Computed values

| compound | symmetry | theory | remark | low-frequency dielectric constant | expt. |
|---|---|---|---|---|---|
| NaTlBa₂Br₆ | R3 | PBEsol | - | 7.7 | - |
| CuBSSe | I2₁2₁2₁ | r2SCAN+D4 | - | 9.5 | - |
| Cu₃CdTi₄O₁₂ | Im3̄ | r2SCAN and HSE06 | - | 231.0 | - |
| Ag₂InGaS₄ | I4̄ | r2SCAN | - | 9.4 | - |
| BiMoF6 | R-3 | r2SCAN+U and HSE06 | - | 8.0 | - |
| YSc₃O₆ | P2₁/m | r2SCAN | - | 19.8 | - |
| LiGaSn₂Se₆ | Cc | HSEsol | - | 9.4 | - |
| CdAs₂ (cadmium diarsenide) | P4₃2₁2 | PBEsol | doubtful: the k-mesh, or the interpolation on it, may be too coarse | 14.7 | CdAs2 (I4122): static permittivity 17 (in the basal plane, 295 K, far-infrared reflectivity) |
| Ba₄Ti₃O₁₀ | Fmm2 | r2SCAN | - | 36.7 | - |
| Bi₂TiO₅ | C2/c | r2SCAN | - | 35.0 | - |
| La2B8O15 | P2/c | r2SCAN | - | 11.9 | - |
| Sr₂ZrO₄ | Pbam | r2SCAN | - | 25.8 | - |